Simulation summary

Crystal; Space group; Case; Theory; Remark; Result; experiment
Ca5(BO3)3F; Cm; -; r2SCAN meta-GGA; -; volume 12.6 Å³ per atom; volume = 12.59 Å³/atom (diffraction)
AgSn₂Sb; #166; -; r²SCAN+rVV10; -; "EFG tensor eigenvalue V_zz for Ag 1.40 ×10²¹ V/m²; Ag quadrupolar asymmetry parameter η_Q 0.00; EFG tensor eigenvalue V_zz for Sn 1.23 ×10²¹ V/m²; Sn quadrupolar asymmetry parameter η_Q 0.00; EFG tensor eigenvalue V_zz for Sb 4.65 ×10²¹ V/m²; Sb quadrupolar asymmetry parameter η_Q 0.00"; -
amorphous La82Hf18 oxide; -; -; r²SCAN+rVV10; a learned potential made the glass; "phonon heat capacity C_v(100 K) in the harmonic approximation 0.162 J/g·K; phonon heat capacity C_v(150 K) in the harmonic approximation 0.227 J/g·K; phonon heat capacity C_v(200 K) in the harmonic approximation 0.270 J/g·K; phonon heat capacity C_v(250 K) in the harmonic approximation 0.299 J/g·K; phonon heat capacity C_v(300 K) in the harmonic approximation 0.318 J/g·K; phonon heat capacity C_v(400 K) in the harmonic approximation 0.341 J/g·K"; -
Y2Sc5Ni2; Cmce; -; r2SCAN meta-GGA; -; "NN Ni–Ni separation 2.30 angstrom; shortest Sc–Ni distance 2.57 angstrom; NN Y–Y separation 3.36 angstrom"; -
CsCd₄P₂As; #123; -; DFT (PBEsol); -; heat of formation -0.19 eV atom⁻¹; -
NiCu7Zn4; P-1; Pt substituting for Cu (next to 7 Cu, 2 Ni and 3 Zn), 1 in 14; r2SCAN meta-GGA; -; average DOS within approximately ±0.4 eV of the Fermi level 0.347 states/eV per atom; -
KTl₂OsBr₈; #10; -; r²SCAN+rVV10; -; heat of formation -0.72 eV atom⁻¹; -
MgCdZn₄S₆; #156; -; r2SCAN meta-GGA; -; "softest optical mode frequency at q = 0 (negative if unstable) 32.75 cm^-1; κ_l,avg (300 K) 10.59 W/m-K; in-plane (⊥ c) lattice thermal conductivity at 300 K 12.38 W/m-K; mean phonon thermal conductivity κ_ph at 300 K, excluding phonon-isotope scattering 11.04 W/m-K"; -
Rb₂RhBr₂Cl₄; #139; -; r²SCAN+rVV10; -; "worst-axis ρ_0λ 65.6 ×10⁻¹⁶ Ω m²; spin polarization of the current -100 %"; -
SrUO2N; I4/mcm; -; r2SCAN meta-GGA; -; magnitude of the U spin magnetic moment with spin-orbit coupling 0.87 μ_B; -
Ba/B-doped SiO₂ glass (17 cation % Ba and 7 cation % B); -; -; r²SCAN+rVV10; a learned potential made the glass; "longitudinal sound speed c_L 4.68 km s⁻¹; transverse sound speed c_T 2.76 km s⁻¹"; -
Rb₂UGeTe₄; #10; -; r²SCAN+rVV10; -; "density of states effective mass for electrons 5.8 m_0; N_C (300 K) 3.5e+20 cm^-3; ΔE to next CB (same spin) 0.22 eV; m_h* 1.0 m_0; hole density-of-states effective mass 2.5 m_0; effective valence band density of states (300 K) 9.6e+19 cm^-3"; -
(001)-oriented Zr₃Sb surface; #86; -; DFT (PBEsol); -; work function Φ 3.94 eV; -
Pnma TiSi(110)/C2/m CoGe(100) stack; -; -; r²SCAN+rVV10; -; "interface separation energy 3.53 J/m2; minimum interfacial distance 2.33 angstrom; work function difference (TiSi minus CoGe) -0.616 eV"; -
W0.5Au0.5; Im-3m; random alloy; r2SCAN meta-GGA; The cell didn't keep the structure that is given, since its atoms lie 0.37 Å (rms) from their sites and it was strained by 9%, so its values are those of a distorted form; "ΔE_mix 428.8 meV/atom; interaction parameter of mixing Ω_mix 1.715 eV per shared site; calculated density 18.84 g cm⁻³; volume expansion relative to Vegard's rule 1.9 %"; -
KAsSeS; #9; -; r²SCAN+rVV10; -; "EFG tensor eigenvalue V_zz for K 1.98 ×10²¹ V/m²; K quadrupolar asymmetry parameter η_Q 0.42; abs(C_Q) for K 2.89 MHz; maximum potassium nuclear quadrupole resonance (NQR) frequency 1.49 MHz; EFG tensor eigenvalue V_zz for As -21.3 ×10²¹ V/m²; As quadrupolar asymmetry parameter η_Q 0.34"; -
CuAu-ordered InGaP2; P-4m2; interstitial H; DD-RSH-CAM; -; "trap level E_t − E_v (+/-) 1.29 eV; trap depth E_c − E_t (+/-) 0.53 eV"; -
MgGaAlSe₄; #82; -; r²SCAN and r²SCAN+rVV10; -; total (electronic + ionic) dielectric constant 8.1; -
R-3m CuInO₂(01-12)/I4₁/a NbO₂(100) heterojunction; -; -; r²SCAN+rVV10 with HSE06 band edges; -; "barrier height for holes going from CuInO₂ to NbO₂ -0.443 eV; barrier height for electrons going from NbO₂ to CuInO₂ -0.273 eV"; -
MgNi₃F₈; #166; 2D sheet, 2-layer slab; r²SCAN+rVV10; -; cleaving energy 0.34 J/m2; -
P6₃/mmc Nb₂GaC(10-10)/F-43m ScPdSb(110) stack; -; -; r²SCAN+rVV10; -; "minimum interfacial distance 2.68 angstrom; interface dipole potential step ΔV 0.03 eV"; -
Zr6Ge2B; P-62m; -; r2SCAN meta-GGA; -; "rigidity modulus 82.7 GPa; elastic modulus (E) 205 GPa; Poisson ratio 0.24; calculated density 6.80 g cm⁻³; bulk modulus of elasticity 130 GPa; universal anisotropy index A^U 0.05"; -
Hf₃Mo₂Zn; #65; -; r2SCAN meta-GGA; -; "reflection dip wavelength λ_dip 500 nm; R_min at the reflectivity dip 42 %"; -
CaAl₂S₂Se₂; #66; Alᵢ×, 56-atom supercell; DFT (PBEsol); -; "computed largest gap near E_F 1.902 eV; computed ε(lowest unoccupied) − ε(highest occupied) 0.309 eV"; -